Simulation summary

We ran WC on SrLiBi (P-6m2) and found that its ΔE_f is -0.8 eV/atom. When Cs₂SbH (P4/nmm) is calculated with r²SCAN+rVV10, the ΔE_f is -0.5 eV/atom. We ran revPBE on β-K₃AlF₆ and found that its ΔE_f is -3.1 eV/atom. As measured, K3AlF6 (tetragonal, I41/a) has a formation enthalpy of -3326.3 kJ/mol (298 K). We ran r2SCAN meta-GGA on Hf4AlP (I422) and found that its ΔE_f is -0.8 eV/atom. We ran r2SCAN meta-GGA on YOsGeSi (P21/m) and found that its ΔE_f is -0.8 eV/atom. When In2Al2PBi3 (P-4m2) is calculated with PET-OMAD-S (machine-learned potential), the ΔE_f is 0.0 eV/atom. We ran r2SCAN meta-GGA on Mn2CoNi (Fm-3m) and found that its ΔE_f is -0.3 eV/atom. When KGaCr₂O₈ (P-3) is calculated with r2SCAN meta-GGA, the ΔE_f is -2.0 eV/atom. We ran r²SCAN+rVV10 on C₆H₇NO₃S (Pca2₁) and found that its ΔE_f is -0.4 eV/atom. When Cu4Hg2Ge2Te3S5 (Pm) is calculated with DFT (PBEsol), the ΔE_f is -0.2 eV/atom. When Ti₂IrPtNi₂Al₂ (P-4m2) is calculated with HSE06 hybrid DFT, the ΔE_f is -0.9 eV/atom. When Fe₇Sb₁₀O₁₈Br₈ (P-1) is calculated with r²SCAN+U+rVV10, the ΔE_f is -1.4 eV/atom. We ran r²SCAN+rVV10 on Tl₂Mn₂SnSe₆ (C2/m) and found that its ΔE_f is -0.6 eV/atom. When tetrahedrite Cu₁₂Sb₄S₁₃ is calculated with r²SCAN, corrected for spin-orbit coupling, the ΔE_f is -0.3 eV/atom. Experimentally, Cu12Sb4S13 (I-43m) has a formation enthalpy of -929 kJ/mol, or -0.332 eV per atom (at 298 K, by electromotive force measurements). We ran r2SCAN meta-GGA on Fe₂Mn₃Pt₂Ni (Amm2) (remark: doubtful: it includes the strain energy of another functional's geometry) and found that its ΔE_f is -0.1 eV/atom. When CsNa₂SbSeS₃ (Cm) is calculated with DFT (PBEsol), the ΔE_f is -0.8 eV/atom. We ran r²SCAN+rVV10 on CuAlGeSe₄ (I-4) and found that its ΔE_f is -0.6 eV/atom. When LuBiO2 (R-3m) is calculated with DFT (PBEsol), the ΔE_f is -2.5 eV/atom. When LaZr₂Sn (Cmcm) is calculated with WC, the ΔE_f is -0.5 eV/atom. We ran r2SCAN meta-GGA on YScPd₂ (P4/mmm) and found that its ΔE_f is -0.9 eV/atom. When Ag₂CdSnSe₂Te₂ (Aem2) is calculated with r2SCAN meta-GGA, the ΔE_f is -0.3 eV/atom. We ran r2SCAN meta-GGA on Ca₂Au₆Ga (P-3m1) and found that its ΔE_f is -0.6 eV/atom. When In₃SbSe₂ (I4/mmm) is calculated with MACE-MPA-0 (machine-learned potential), the ΔE_f is -0.3 eV/atom. We ran r²SCAN+rVV10 on K2SrCu2Cl6 (C2/m) and found that its ΔE_f is -1.8 eV/atom. When Ca8Pd (Fm-3m) is calculated with MS2 (remark: doubtful: it includes the strain energy of another functional's geometry), the ΔE_f is -0.1 eV/atom. We ran r2SCAN meta-GGA on ZrV₂H (C2) and found that its ΔE_f is -0.2 eV/atom. We ran r2SCAN meta-GGA on SrAg4Al4 (I4/m) and found that its ΔE_f is -0.2 eV/atom. We ran r2SCAN meta-GGA on CaScAu₄Al₂ (R-3m) and found that its ΔE_f is -0.7 eV/atom. When ordered ScAgAl₀.₇₅Ga₀.₂₅ (Imm2) is calculated with optPBE-vdW, the ΔE_f is -0.4 eV/atom. When PdAlIrO₆ (P-31c) is calculated with r2SCAN meta-GGA, the ΔE_f is -1.3 eV/atom. When ordered Zr₁.₅Ti₀.₅PSe₂ (Pm) is calculated with MACE-MPA-0 (machine-learned potential) (remark: doubtful: it includes the strain energy of another functional's geometry), the ΔE_f is -1.3 eV/atom. We ran r²SCAN+rVV10 on K₂Ca₃Br₈ (C2/m) and found that its ΔE_f is -2.2 eV/atom.